Calculated properties

Calculations on orthorhombic CuHfSe₃Tl in Cmcm, no. 63 with hybrid DFT (HSE06) yield a theoretical least direct gap of 1.29 eV.
With DFT (r2SCAN), we obtain for tetragonal LaMnZn in P4/nmm, no. 129 a density of 6.11 g/cm³, a cohesive energy of 3.03 eV/atom and a states at Fermi level of 0.494 per eV per atom.
With DFT (r2SCAN), we obtain for monoclinic AlBr₂ClO₆ in C2, no. 5 a volume of 17.9 Å³ per atom.
Calculations on SiICl in C2/m with r2SCAN+rVV10 yield a volume of 32.5 Å³ per atom.
With DFT (PBEsol), we obtain for trigonal SSbSe in P3m1, no. 156 a density of 5.35 g/cm³ and a states at Fermi level of 0.54 per eV per atom.
With r2SCAN+U, we obtain for tetragonal FeLiMg₂O₄ in I4/mmm, no. 139 a density of 4.01 g/cm³ and an energy above competing phases of -1 meV/atom.
With DFT (r2SCAN), we obtain for trigonal NTi₉ in P3̄m1, no. 164 a density of 4.66 g/cm³, a cohesive energy of 5.10 eV/atom and a states at Fermi level of 0.822 per eV per atom.
Calculations on FeInGe2O7 in C2 with r2SCAN+U yield a density of 5.29 g/cm³ and an energy above competing phases of 27 meV/atom.
With r2SCAN, Reuss's bound at 300 K, we obtain for ZrMoP in P-62m a Reuss bulk modulus at 300 K by r2SCAN of 200 GPa.
With r2SCAN+U+rVV10, we obtain for monoclinic H₁₂MnO₁₂V₃ in Pc, no. 7 a density of 2.97 g/cm³ and an energy above competing phases of 37 meV/atom.
With DFT-LDA, we obtain for Mn2FeGe in P4/mmm a magnetisation with spins free to turn of 1.18 T and a lead of the lowest order, collinear or not, over parallel spins of 26 meV per magnetic atom.
Calculations on trigonal RbSTl in P3m1, no. 156 with DFT (r2SCAN) yield a static permittivity of 9.5.
Calculations on InS in C2/m (+1% biaxial strain in the (010) plane) with PBE+D3(BJ) yield an energy relative to the unstrained cell of 1.273 meV/atom and a mean in-plane stress, positive in tension of 0.968 GPa.
Calculations on trigonal CsCu₃S₂ in P3̄m1, no. 164 with r2SCAN+rVV10 yield a Fröhlich coupling α of the electrons of 1.13, a binding of the electrons' large polaron of 16.2 meV, a Fröhlich coupling α of the holes of 1.48, a binding of the holes' large polaron of 21.0 meV, a static permittivity behind the polarons of 6.4 and a mean energy of the longitudinal polar phonons of 14 meV.
With PBE+D3(BJ), we obtain for orthorhombic B₂NP in Amm2, no. 38 (uniaxial ε_[100] = -4.5%, ε_⊥ = 0) an energy relative to the unstrained cell of 34.46 meV/atom and a uniaxial stress, positive in tension of -22.50 GPa.
With at 0 K, r2SCAN, we obtain for K2TaO3(OH) in Cm a largest clamped Pockels coefficient r of 20.10 pm/V, a clamped n³r in the best direction of 124.8 pm/V and a largest clamped n³r over the permittivity along the field of 4.69 pm/V.
In the lab, AsNa (P212121) shows a formation enthalpy of -96.2 kJ/mol (single crystal, 298.15 K). With DFT (r2SCAN), we obtain for monoclinic AsNa in P2₁/c, no. 14 an energy of formation of -0.52 eV per atom.
With r2SCAN, we obtain for GaSb:Zn ([Zn] = 10^19.27 cm⁻³, growth temperature 400 °C, anion share 0.5) a log10 of the holes per cm³ of 19.27, a log10 of the solubility per cm³ of 20.52 and a supersaturation of -0.546 eV.
Calculations on rhombohedral BaO₂Sr in R3̄m, no. 166 ((0001)-plane biaxial strain: -4.5%) with DFT (PBE) (remark: doubtful) yield a static permittivity of 27.8.
When Li2Te (Fm-3m) at ambient pressure is measured, the volume is 22.93 Å³/atom (diffraction). Calculations on antifluorite Li₂Te in Fm3̄m, no. 225 (4.5 GPa) with r2SCAN+rVV10 yield a volume of 20.1 Å³ per atom.
With DFT (r2SCAN), we obtain for Os2Al3 in I4/mmm a density of 11.21 g/cm³, an energy above competing phases of 12 meV/atom, a cohesive energy of 5.96 eV/atom and a states at Fermi level of 0.29 per eV per atom.
Experimentally, MgB2 (P6/mmm) has a plasma energy of 6.3 eV (roughly, along c, from the spectral weight below 1.7 eV, at room temperature, by ellipsometry and reflectivity, on a single crystal). Experimentally, unstrained MgB2 (P6/mmm) has a plasma energy of 6.3 eV (in the basal plane, 295 K, ellipsometry and reflectivity). Calculations on AlB2-type MgB2 in P6/mmm (+1.6% uniaxial strain along [0001]) with DFT (r2SCAN) yield a density of states within about 0.2 eV of the Fermi level of 0.218 states/eV per atom, a mean Fermi velocity of 8.694 10⁵ m/s, a Drude plasma energy (mean over directions) of 7.026 eV, a Drude plasma energy (in the basal plane) of 7.300 eV, a Drude plasma energy (along c) of 6.442 eV and a resistivity times mean free path, ρλ (mean over directions) of 9.463 10⁻¹⁶ Ω m².
With r2SCAN+rVV10, we obtain for tetragonal EuTe₂ in I4/mcm, no. 140 a volume of 32.2 Å³ per atom.
With PET-OMAD, quasi-harmonic to first order, on a structure that the potential relaxed and DFT didn't, we obtain for hexagonal CaCdHg in P6̄2m, no. 189 a mean linear thermal expansion at 300 K by a learned potential of 28.0 10⁻⁶/K, a thermal expansion along a at 300 K by a learned potential of -1.1 10⁻⁶/K, a thermal expansion along b at 300 K by a learned potential of -1.1 10⁻⁶/K and a thermal expansion along c at 300 K by a learned potential of 86.4 10⁻⁶/K.